Computed values

## tetragonal HfSiSe₄ [I4₁/amd, tetragonal]
r²SCAN results
volume: 24.6 A^3/atom

## orthorhombic YCrB₄ [Pbam, orthorhombic]
r²SCAN+rVV10 results
volume: 9.8 A^3/atom
experiment: volume = 9.87 Å³/atom (diffraction)

## Y6GaSe2S3 [C2/m]
r²SCAN results
volume: 22.9 A^3/atom

## cubic Th₁₁Ru₁₂C₁₈ [I-43m, cubic]
r²SCAN results
volume: 15.4 A^3/atom
experiment: volume = 15.21 Å³/atom (diffraction)

## triclinic La₃Y₅O₁₂ [P1, triclinic]
r²SCAN results
volume: 16.2 A^3/atom

## orthorhombic FrTbZnSe₃ [Cmcm, orthorhombic]
r²SCAN+rVV10 results
volume: 30.4 A^3/atom

## tetragonal Ca₂BeN₂ [I4/mmm, tetragonal]
r²SCAN results
volume: 14.4 A^3/atom

## rhombohedral Pt₃Cu₄ [R-3, rhombohedral]
r²SCAN results
volume: 13.1 A^3/atom

## monoclinic K₃La₂YS₆ [C2/m, monoclinic]
r²SCAN+rVV10 results
volume: 27.6 A^3/atom

## AgTeO3 [R-3]
r²SCAN results
volume: 12.8 A^3/atom

## tetragonal MnCo₃Ga₄ [P4/mmm, tetragonal]
optB86b-vdW results
volume: 12.0 A^3/atom

## CaV4O10 [Pmm2], spins ferromagnetic
r²SCAN results
volume: 12.8 A^3/atom

## Ge3Ga3Sb3SeS2 [P31m], -2% uniaxial strain along [11-20]
r²SCAN+D3(BJ) results
volume: 26.1 A^3/atom

## Ni9ZnSb2 [P4/mmm]
GGA-PBEsol results
volume: 11.9 A^3/atom

## rutile tungsten dioxide, ε_biax = -1% in the (100) plane
GGA-PBEsol results
volume: 10.8 A^3/atom
experiment: unstrained WO2 (P21/c): volume = 11.09 Å³/atom (diffraction)

## rhombohedral Mn₄SiGe₃ [R3, rhombohedral]
r²SCAN results
remark: doubtful
volume: 13.1 A^3/atom